{"formula": "CrPt3", "sg": "#194", "experiment": "CrPt3 (Pm-3m): ordered moment = 2.88 μB (for Cr, polarized neutron diffraction)", "xc": "r²SCAN+rVV10", "electronic density of states near the Fermi level (within about 0.4 eV) [states/eV per atom]": 1.234, "near-EF spin polarization [%]": 46.54, "maximum atom-resolved spin moment [Bohr magnetons]": 3.203}
{"formula": "Ag2InGaS4", "sg": "I-4", "xc": "r²SCAN+rVV10", "calculated density [g/cc]": 4.83, "formation energy with respect to competing phases [meV/atom]": 0, "cohesive energy [eV/atom]": 3.63}
{"formula": "Mg4MnTe4Se", "sg": "#82", "xc": "HSE06", "calculated smallest direct gap [eV]": 3.20, "calculated Eg (with SOC) [eV]": 3.01}
{"formula": "zinc-blende indium phosphide", "case": "V(In)–C(P) center", "xc": "HSE06", "remark": "C_P–v_In(0) can rearrange into a lower defect; C_P–v_In can rearrange into a lower defect; v_In can rearrange into a lower defect", "E_bind for Fermi level in the middle of the gap (positive if bound) [eV]": 1.12}
{"formula": "Sr2FeF6", "sg": "#14", "case": "at T = 300 K", "xc": "r²SCAN+U", "median free path ℓ of the phonons that carry heat [nm]": 11, "κ-weighted median phonon speed [km s⁻¹]": 2.1, "median lifetime of heat-carrying phonons [ps]": 4.5}
{"formula": "Ba(PF6)F", "sg": "#2", "case": "Ba(i), growth conditions most conducive to defect formation", "xc": "r²SCAN with HSE06 band edges", "remark": "further charges may be stable", "E_f(q = +2, EF = E_VBM) [eV]": -4.58, "E_f(q = 0, EF = E_VBM) [eV]": 4.20}
{"formula": "Sr2MgIn3Al4", "sg": "#115", "xc": "r2SCAN", "N(EF) [per eV per atom]": 0.21}
{"formula": "BaLaAgSeS2", "sg": "Cmcm", "case": "holes", "xc": "r²SCAN with spin–orbit coupling", "absolute Seebeck coefficient S(T = 600 K) at doping level N = 1e+18 cm⁻³ [uV/K]": 645, "absolute Seebeck coefficient S(T = 600 K) at doping level N = 1e+19 cm⁻³ [uV/K]": 448, "absolute Seebeck coefficient S(T = 600 K) at doping level N = 1e+20 cm⁻³ [uV/K]": 262, "absolute Seebeck coefficient S(T = 600 K) at doping level N = 1e+21 cm⁻³ [uV/K]": 112}
{"formula": "BeTe", "sg": "F-43m", "experiment": "bulk modulus = 66.8 GPa", "xc": "r²SCAN, Reuss's bound at 300 K", "Reuss bulk modulus KR at room temperature (r2SCAN) [GPa]": 57.0}
{"formula": "ordered NiGe0.125Si0.875", "sg": "#2", "xc": "r2SCAN", "compression modulus [GPa]": 176}
{"formula": "Hf4AuZn3", "sg": "#25", "xc": "r2SCAN", "partial DOS of Hf 5d states at EF per eV and Hf atom": 1.09, "partial DOS of Au 5d states at EF per eV and Au atom": 0.14, "partial DOS of Zn 3d states at EF per eV and Zn atom": 0.023}
{"formula": "BaRh2Si", "sg": "#59", "xc": "r2SCAN", "average Bader charge of Ba [e]": 1.13, "average Bader charge of Rh [e]": -0.86, "average Bader charge of Si [e]": 0.58}
{"formula": "CoRh3Pt2", "sg": "#12", "xc": "r2SCAN", "maximum local spin magnetic moment μ_spin within a sphere [Bohr magnetons]": 2.30}
{"formula": "Au5In", "sg": "#155", "case": "Al(In), 1/4 substitution", "xc": "r2SCAN", "remark": "doubtful", "electronic density of states near the Fermi level (within about 0.4 eV) [states/eV per atom]": 0.310}
{"formula": "V4Pt5Au", "sg": "#123", "xc": "PET-OMAD-S (machine-learned potential)", "E_form [eV/atom]": -0.5}
{"formula": "Mn3Co", "sg": "#47", "xc": "SevenNet-0 (machine-learned potential)", "lowest q = 0 optical phonon frequency ν_opt (minus sign if imaginary) [1/cm]": 94.79}
{"formula": "KYS2", "sg": "#166", "xc": "r²SCAN and r²SCAN+rVV10", "maximum polar LO phonon wavenumber [1/cm]": 323}
{"formula": "CaLaRh2Ga4", "sg": "#38", "xc": "r2SCAN", "width of the hyperbolic frequency range [eV]": 0.00, "absorptive part ε2 of the interband dielectric function averaged from 800 to 2500 nm": 36}
{"formula": "Mg6Zr2C", "sg": "R-3m", "xc": "r2SCAN", "E_form [eV/atom]": -0.2}
{"formula": "CrRh9Pt2", "sg": "#123", "xc": "r2SCAN", "partial DOS of Cr 3d states at EF per eV and Cr atom": 0.76, "partial DOS of Rh 4d states at EF per eV and Rh atom": 1.22, "partial DOS of Pt 5d states at EF per eV and Pt atom": 0.96}
{"formula": "TiAsH", "sg": "F-43m", "xc": "rVV10", "remark": "without LO-TO splitting", "highest optical phonon frequency at Γ [1/cm]": 309}
{"formula": "LaCoP", "sg": "#194", "xc": "r2SCAN", "N(EF) [per eV per atom]": 0.66}
{"formula": "TiVIr2", "sg": "Cmcm", "case": "(001) surface", "xc": "r2SCAN", "WF [eV]": 4.6}
{"formula": "Ti4CN3", "sg": "#65", "case": "uniaxial strain ε = +1.6% along [010]", "xc": "PBEsol", "average volume per atom [Å3/atom]": 10}
{"formula": "UPd5Ag2", "sg": "#139", "xc": "r2SCAN", "calculated density [g/cc]": 12.16, "formation energy with respect to competing phases [meV/atom]": -9, "cohesive energy [eV/atom]": 4.37, "total DOS at the Fermi energy [per eV per atom]": 0.35}
{"formula": "Ir2HfSi", "sg": "#62", "xc": "r2SCAN", "E_form [eV/atom]": -1.0}
{"formula": "TiV3C2As2", "sg": "#156", "xc": "r2SCAN", "N(EF) [per eV per atom]": 0.32}
{"formula": "CrB-type tantalum monoboride", "case": "biaxial ε∥ = -0.8%, (001) plane", "xc": "PBEsol", "lowest q = 0 optical phonon frequency ν_opt (minus sign if imaginary) [1/cm]": 175.6}
{"formula": "Pb2NbO2(SeO3)2Cl", "sg": "P21", "xc": "r2SCAN", "maximum polar LO phonon wavenumber [1/cm]": 922}
{"formula": "silver jarosite (AgFe3(SO4)2(OH)6)", "xc": "HSE06", "magnitude of the largest Fe magnetic moment within atomic spheres [Bohr magnetons]": 4.09}
{"formula": "AgHfO(AsO4)", "sg": "#15", "xc": "r2SCAN", "n(Ag 4d) per atom summed over filled states": 9.9, "centre of gravity of the occupied Ag 4d states with respect to the top of the valence band [eV]": -1.27, "n(Hf 5d) per atom summed over filled states": 1.7, "centre of gravity of the occupied Hf 5d states with respect to the top of the valence band [eV]": -4.23, "n(As 4s) per atom summed over filled states": 0.5, "centre of gravity of the occupied As 4s states with respect to the top of the valence band [eV]": -9.77}
{"formula": "Sr4V3O10", "sg": "I4/mmm", "case": "pH: 7", "xc": "a Pourbaix diagram (r²SCAN, with tabulated energies of ions and oxides)", "thermodynamic driving force for aqueous decomposition at pH 7 and a potential of 1.23 V [eV/atom]": 0.37, "fraction of non-O, non-H atoms dissolved or released as gas at pH 7 and 1.23 V [%]": 100, "Pilling–Bedworth ratio for the O-containing solids formed at pH 7 and 1.23 V": 0.0}